Calculated properties

| Formula | Space group | Case | Functional | Remark | Formation energy per atom [eV per atom] | measured |
|---|---|---|---|---|---|---|
| tetragonal ordered Fr$_{2}$Te$_{0.5}$Se$_{0.5}$ | No. 123 | - | r²SCAN+rVV10 | - | -1.18 | - |
| hexagonal Ti$_{3}$Ir$_{2}$CoAl$_{3}$ | No. 189 | - | HSE | - | -0.86 | - |
| Co2Fe3 | C2/m | - | GGA-PBEsol | - | 0.01 | - |
| GaAl3 | Pmmm | - | r²SCAN | - | 0.05 | - |
| tetragonal TaCr$_{7}$ | No. 139 | - | r²SCAN-L | - | 0.12 | - |
| Ga | P-1 | - | r²SCAN | - | 0.09 | - |
| tetragonal La$_{4}$Ga$_{2}$N | No. 139 | - | r²SCAN | - | -0.80 | - |
| tetragonal Mg$_{2}$SnBi | No. 123 | - | r²SCAN+rVV10 | - | -0.08 | - |
| Bi3In5O12 | Ia-3d | - | r²SCAN | - | -1.52 | - |
| rhombohedral LuBiO$_{3}$ | No. 161 | - | GAM | doubtful: it includes the strain energy of another functional's geometry | -2.07 | - |
| orthorhombic SrMg$_{5}$Ga$_{2}$ | No. 71 | - | PET-OMAD-S (machine-learned potential) | - | -0.21 | - |
| monoclinic Ni$_{7}$Li$_{3}$ | No. 12 | - | r²SCAN | doubtful: it includes the strain energy of another functional's geometry | 0.09 | - |
| cubic La$_{6}$Sb$_{4}$O$_{12}$Te$_{3}$ | No. 227 | - | r²SCAN | - | -2.62 | - |
| Mg4SnSiO8 | P3m1 | - | r²SCAN | - | -2.68 | - |
| monoclinic Mo$_{4}$RhB$_{4}$ | No. 12 | - | r²SCAN | - | -0.46 | - |
| Pd2PtPb | P4/mmm | - | r²SCAN | - | -0.27 | - |
| hexagonal Y$_{3}$NiPd$_{2}$In$_{3}$ | No. 189 | - | r²SCAN | - | -0.80 | - |
| hexagonal CaPd$_{3}$Zn$_{2}$ | No. 191 | - | r²SCAN | - | -0.66 | - |
| Cd3ZnSe3Te | Pm | - | WC | doubtful: it includes the strain energy of another functional's geometry | -0.53 | - |
| monoclinic TlPuI4 | C2/m | - | r²SCAN+rVV10 | - | -1.16 | - |
| ScNi8Au3 | R3m | - | r²SCAN | - | -0.11 | - |
| GdCuHg22Cd8S32 | P-42m | - | r²SCAN+rVV10 | - | -0.41 | - |
| monoclinic NbVSi$_{4}$ | No. 3 | - | r²SCAN | - | -0.47 | - |
| beta-Ag$_{8}$SnSe$_{6}$ | - | - | HSE06, corrected for spin-orbit coupling | it relaxed far from the starting structure | -0.25 | formation enthalpy -320.4 kJ/mol, or -0.2214 eV/atom (EMF with Ag4RbI5 solid electrolyte) |
| Lu$_{2}$Ru$_{1.25}$Ti$_{0.75}$O$_{7}$ | No. 227 | configurationally random alloy | r²SCAN | - | -2.85 | - |
| triclinic C$_{30}$H$_{28}$F$_{4}$N$_{12}$O$_{6}$ | No. 2 | - | r²SCAN+rVV10 | - | -0.25 | - |
| tetragonal Ta$_{5}$Rh$_{4}$Pt | No. 123 | - | BEEF-vdW | doubtful: it includes the strain energy of another functional's geometry | -0.47 | - |
| triclinic C$_{14}$H$_{10}$S$_{5}$ | No. 2 | - | r²SCAN+rVV10 | - | 0.08 | - |
| LaPd3Ge | Cmcm | - | r²SCAN | - | -0.82 | - |
| RuCuAl | I4mm | - | optB86b-vdW | - | -0.16 | - |
| orthorhombic TiGe$_{2}$O$_{6}$ | No. 58 | - | r²SCAN | - | -2.31 | - |
| orthorhombic gallium(III) arsenide | No. 63 | - | OFR2 | doubtful: it includes the strain energy of another functional's geometry | -0.05 | GaAs (F-43m): formation enthalpy -71 kJ/mol, or -0.368 eV/atom (298 K) |